According to r2SCAN, Cd4Sn2STe5 in P3m1, no. 156 has a lowest Γ-point phonon frequency excluding acoustic modes (imaginary reported as negative) of -37.75 cm⁻¹. According to PET-MAD-S 1.6 (machine-learned potential), SrN6 in Fddd, no. 70 (at 2.5 GPa) has a lowest Γ-point phonon frequency excluding acoustic modes (imaginary reported as negative) of 27.64 cm⁻¹. At the HISS level, Hf2NbSb in P4/mmm shows a lowest Γ-point phonon frequency excluding acoustic modes (imaginary reported as negative) of 103.9 cm⁻¹. According to Stillinger-Weber (force field), Hg7SeTe6 in R3m, no. 160 has a lowest Γ-point phonon frequency excluding acoustic modes (imaginary reported as negative) of 16.01 cm⁻¹. According to PET-OMat-S (machine-learned potential), CoNiCuSn2 in P3m1, no. 156 has a lowest Γ-point phonon frequency excluding acoustic modes (imaginary reported as negative) of 101.6 cm⁻¹. At the PBEsol level, Y4NbV3Si4 in I-42m, no. 121 shows a lowest Γ-point phonon frequency excluding acoustic modes (imaginary reported as negative) of 118.0 cm⁻¹. At the PBEsol level, RuIn3 in P4_2/mnm, no. 136 ((110) plane strained biaxially by +1.2%) shows a lowest Γ-point phonon frequency excluding acoustic modes (imaginary reported as negative) of 46.14 cm⁻¹, a direction-averaged lattice contribution to the thermal conductivity at 300 K of 3.695 W/(m K), a phonon thermal conductivity κph in the plane normal to c at 300 K of 3.954 W/(m K), a lattice thermal conductivity parallel to c (300 K) of 3.176 W/(m K) and a mean κ_lat of the monoisotopic crystal at T = 300 K of 3.707 W/(m K). As measured, unstrained RuIn3 (P42/mnm) has a thermal conductivity of 2 W/(m K) (polycrystal, 290 K, steady state). As measured, unstrained RuIn3 (P42/mnm) has a thermal conductivity of 5.5 W/(m K) (300 K, less the electrons' part, lattice part). According to PBEsol, HgMg2ZnSeTe3 in Amm2, no. 38 has a lowest Γ-point phonon frequency excluding acoustic modes (imaginary reported as negative) of 17.44 cm⁻¹. According to PBEsol, In3Al2P4Sb in Imm2, no. 44 (-1.6% [100] uniaxial strain) has a lowest Γ-point phonon frequency excluding acoustic modes (imaginary reported as negative) of 38.61 cm⁻¹. According to GFN1-xTB (tight binding), In3Al2P3As2 in R3m, no. 160 has a lowest Γ-point phonon frequency excluding acoustic modes (imaginary reported as negative) of 22.74 cm⁻¹. According to PBEsol+D3, BaSrSeTe in R3m, no. 160 has a lowest Γ-point phonon frequency excluding acoustic modes (imaginary reported as negative) of 83.54 cm⁻¹. At the PET-OMAD-S (machine-learned potential) level, K2Ba2SbBi in P4mm, no. 99 shows a lowest Γ-point phonon frequency excluding acoustic modes (imaginary reported as negative) of -26.38 cm⁻¹.